Formula	Space group	System	experiment	Theory	Calculated band gap E_g [eV]
Sr2SnZrO6	Pmm2	at 12 GPa	-	DFT-PBE	3.41
LiSbO3	Pnna	-	-	DD-r2SCANH with spin-orbit coupling	5.76
orthorhombic RuB2	-	-	band gap = 0 eV (orthorhombic layered, puckered boron honeycomb, metallic, no gap)	r2SCAN+rVV10	0.00
Mg2Cd2Nb2O9	P-3c1, no. 165	-	-	r2SCAN+rVV10	2.83
Rb2BiInBr6	I4/m, no. 87	-	-	hybrid DFT (HSE06)	1.28
rock-salt SrS	Fm-3m	+1% uniaxial strain along [001]	unstrained SrS (Fm-3m): band gap = 4.32 eV (an indirect gap, at an unstated temperature)	LAK	3.15
NaIrSn3	P3121	-	-	DFT-PBE	0.00
2H-Si	-	-	band gap = 1.2 eV (4-layer polytype, optical transmission)	SCC-DFTB (tight binding)	1.26
Cd2HgSeTe2	P3m1, no. 156	-	-	DFT-PBEsol	0.00
ordered Ta0.5Nb0.5NF	Pmm2, no. 25	-	-	DFT (r2SCAN)	0.00
hexagonal La2O3	-	uniaxial [0001] strain of -3.6%	unstrained La2O3 (P-3m1): band gap = 6.0 eV (approximate)	WC	3.64
Li2RhGa	F-43m, no. 216	cell parameters taken from Li2AuGa	-	optB88-vdW	0.00
Re2PtGa	Pmmm, no. 47	-	-	DFT (LDA)	0.00
CuAu-ordered Ga0.5Al0.5As	-	-	-	DFT-PBEsol	0.99
Cu3TaS4	P-43m	on the lattice of Cu3TaSe4	unstrained Cu3TaS4 (sulvanite, P-43m): band gap = 2.75 eV	DFT-PBE	1.84
TlAcSnCl6	P3, no. 143	-	-	hybrid DFT (HSE06)	4.11
CdZn3S4	P-43m	-	Cd0.25Zn0.75S (alloy, P63mc): band gap = 3.2 eV (film, optical absorption)	hybrid DFT (HSE06)	2.94
Rb2Pd3Se4	Fmmm, no. 69	-	-	hybrid DFT (HSE06)	1.56
antifluorite Li2Te	Fm-3m, no. 225	-	-	G0W0 with spin-orbit coupling	3.93
CaZnNI	R3m, no. 160	-	-	DFT (r2SCAN)	0.68
AgInTe2 chalcopyrite	-	-	band gap = 0.96 eV (chalcopyrite)	optB88-vdW	0.00
cubic antiperovskite Mn3ZnC	-	spin polarisation off	-	LAK	0.00
NH4(Cl2)Cl	P4/nmm, no. 129	-	-	hybrid DFT (HSE06)	3.64
Na3MoO3F3	R3, no. 146	-	-	r2SCAN+rVV10	4.43